tetragonal TaRuNiAl intermetallic [P4mm, no. 99] by SevenNet-0 (machine-learned potential) (remark: doubtful: it relaxed to a cell whose proportions differ from the given one's by over 8%) → V/N 14.4 Å3/atom
hexagonal Cs₃Ag₄Te₃Cl [P6̄m2, no. 187] by r²SCAN → magnetic moment per atom 0.00 μB per atom
trigonal lithium nickel nitride Li₂NiN [P3̄m1, no. 164] by r²SCAN → ρ 3.37 g cm⁻³, energy of cohesion 3.56 eV per atom
trigonal thorium copper phosphide ThCu₂P₂ [P3̄m1, no. 164] by scattering in proportion to the density of states in r2SCAN with spin-orbit coupling → undoped Seebeck coefficient at 600 K (scattering rate proportional to the DOS) -38 μV/K, thermoelectric power for 10²¹ electrons/cm³ at 600 K assuming a relaxation time inversely proportional to the density of states -18 μV/K, thermopower at 600 K for hole doping of 10²¹ cm⁻³ in the DOS scattering model -8 μV/K
monoclinic PbCo(TeO₃)₂ [P2₁/c, no. 14] by r2SCAN+U → formation enthalpy -1.21 eV per atom
rhombohedral Y₂PF₂ [R3̄m, no. 166] by r2SCAN+rVV10 → magnetic moment per atom 0.00 μB per atom
CaPtF6 [R-3] by HSE06 → theoretical Eg (direct) 4.99 eV
tr3-CaSi₂, at 1 GPa by PBEsol → e-ph resistivity at 300 K (I ∥ ab) 39.08 μΩ·cm, phonon-limited electrical resistivity ρc at 300 K 26.96 μΩ·cm, e-ph coupling constant 0.166, electron mean free path (EMFP) at 300 K 13.41 nm [expt.: CaSi2 (3-layer polytype, R-3m) at ambient pressure: resistivity 33.2 μΩ cm (polycrystal, 273 K)]
monoclinic palladium nickel germanide PdNiGe₂ [P2₁/m, no. 11], (010) face, 7.1 Å slab by PBE → surface energy per unit area 1.22 J/m²
OsSbS [P21/c] by r²SCAN → hole effective mass in the heaviest direction 1.67 mₑ, density of states effective mass of holes mdh 2.05 mₑ, energy separation to the next band at the valence band maximum 0.36 eV, minimum splitting between the top two valence bands near the VBM 0.00 eV, highest conduction- or valence-band effective mass m* in any direction 2.60 mₑ
tetragonal Sn₂AsSe [P4/mmm, no. 123] by PBEsol with the coupling to phonons → electronic heat capacity coefficient γel 11.87 mJ/(mol K²)
orthorhombic Ti₃O₂F₅ [Immm, no. 71], pair: F O by PET-OMATPES scaled to r2SCAN, in a cluster expansion on structures that the potential relaxed and DFT didn't → antisite defect fraction xAS(1000 K) from a DFT-scaled MLFF cluster expansion 0.3 %, ordering energy ΔE_ord (CE of a machine-learned interatomic potential, with scaling to DFT) 169 meV/atom